Computed values

With PET-OMat-S (machine-learned potential), we obtain for a gallium-for-antimony substitution in SrAgCu2Sb2 (#164) (1 out of 8) a ΔE_sub of 0.3 eV.
Calculations on ScPd (#221) with DFT (r2SCAN) yield a critical temperature for superconductivity with Coulomb parameter μ* = 0.10 of 0.18 K and a critical temperature for superconductivity with Coulomb parameter μ* = 0.16 of 0.00 K.
With r2SCAN+rVV10, we obtain for the (013) surface of Th2Te3 (Pnma) a γ_surf of 0.8 J/m².
Calculations on Hf4Al3 (P6/mmm) with DFT (r2SCAN) yield a real permittivity ε′ at 633 nm of -4.7 and an imaginary relative permittivity (2nk) at 633 nm of 30.
With hybrid DFT (HSE06), we obtain for AgFe2F8 (C2/m) a largest magnitude of the magnetisation integrated over one Fe-centred atomic sphere of 4.08 μB and a largest magnitude of the magnetisation integrated over one Ag-centred atomic sphere of 0.61 μB.
Calculations on MnNi2Zn (#225) with r2SCAN with spin–orbit coupling yield a manganese orbital moment m_orb for S ∥ a of 0.010 μB and a nickel orbital moment m_orb for S ∥ a of 0.036 μB.
Calculations on Fe2MnSi (#123) with DFT (r2SCAN) yield a mean atomic volume of 12 Å^3/atom. When Fe2MnSi (Fm-3m) is measured, the volume is 10.92 Å³/atom (diffraction).
With r2SCAN with HSE06 band edges, we obtain for an oxygen-for-fluorine substitution in β-YF3 (multiplicity 4, Wyckoff letter c, fractional position 0.48, 0.25, 0.91) a 300 K emission peak width (FWHM) for capture of a CBM electron by the 0 charge state of 0.79 eV.
Calculations on C18H12As4 (#2) with HSE06+D3(BJ) (remark: doubtful: the cells may differ in a second way, such as a distortion that only some of them made, so their differences needn't come from the stated change) yield an electron band mass of 0.73 m0.
Calculations on a neutral zinc vacancy (next to 12 Ni and 4 Zn) in ZrNi8Zn3 (#156) (calculated in a cell of 36 atoms) with r2SCAN+rVV10 yield an average DOS within approximately ±0.4 eV of the Fermi level of 1.015 states/eV per atom.
Calculations on Li3CoTa2O8 (#12) with r2SCAN+rVV10 yield a bulk modulus B0 of 110 GPa.
Calculations on LuNi3B2 (Cmmm) with DFT (r2SCAN) yield a mean atomic volume of 11 Å^3/atom.
With DFT (r2SCAN), we obtain for NdScSb (#139) a bulk modulus B0 of 70 GPa.
With hybrid DFT (HSE06), we obtain for the (100) surface of K2PtAs2 (Cmcm) (6.3 Å film) a calculated Eg^dir of 0.833 eV.
With r2SCAN+rVV10, we obtain for KRuH2Cl8 (#2) a VB1–VB2 splitting in the spin channel of the VBM of 0.00 eV.
With r2SCAN+U, we obtain for SrZnV(PO4)2 (P-1) a formation energy of -2.7 eV per atom.
With AFQMC, we obtain for alpha-CaF2 a mean atomic volume of 13 Å^3/atom. In the lab, it shows a volume of 13.59 Å³/atom (diffraction).
With DFT (r2SCAN), we obtain for Y3NiHg2In3 (#189) a 4d-projected electron count per Y site in the occupied bands of 2.2, a centre of gravity of the occupied Y 4d states with respect to the Fermi energy of -2.13 eV, a 3d-projected electron count per Ni site in the occupied bands of 8.9, a centre of gravity of the occupied Ni 3d states with respect to the Fermi energy of -1.71 eV, a 5d-projected electron count per Hg site in the occupied bands of 9.8 and a centre of gravity of the occupied Hg 5d states with respect to the Fermi energy of -8.03 eV.
With DFT (r2SCAN), we obtain for Li4AlRh3O8 (#166) a hull distance of 5 meV per atom, an atomization energy per atom of 4.87 eV per atom and a D_calc of 5.62 g/cc.
Calculations on CaCd11Zn11BeO24 (#1) with B3LYP yield a D_calc of 5.77 g/cc.
Calculations on NiTi6N7 (#11) (double counting: fixed, bands: pbesol, kelvin: 600) with PBEsol+DMFT at 600 K with a fixed double counting, paramagnetic yield a calculated paramagnetic-phase band gap from dynamical mean-field theory of 0.0 eV, a DMFT mass renormalization of 2.44, a DMFT-calculated electronic heat capacity coefficient per f.u. of 52.0 mJ/(mol K²), a largest screened local moment along one axis from paramagnetic DMFT of 0.59 μB and a largest instantaneous local magnetic moment along one axis from DMFT of 1.45 μB.
With a fit to the RPA's screening (on r2SCAN's bands), we obtain for Li2GeS3 (#36) a range-separation parameter of 1.20 Å⁻¹.
With r2SCAN+rVV10, we obtain for GeSF2 (#52) a hull distance of 31 meV per atom, an atomization energy per atom of 3.96 eV per atom and a D_calc of 3.24 g/cc.
With HSE06 with spin–orbit coupling, we obtain for positive charge carriers (holes) in ordered Mg0.25Zn0.75S (#6) a thermoelectric power at 600 K and a carrier density of 1e+18 cm⁻³ of 682 μV K⁻¹, a thermoelectric power at 600 K and a carrier density of 1e+19 cm⁻³ of 484 μV K⁻¹, a thermoelectric power at 600 K and a carrier density of 1e+20 cm⁻³ of 292 μV K⁻¹ and a thermoelectric power at 600 K and a carrier density of 1e+21 cm⁻³ of 128 μV K⁻¹.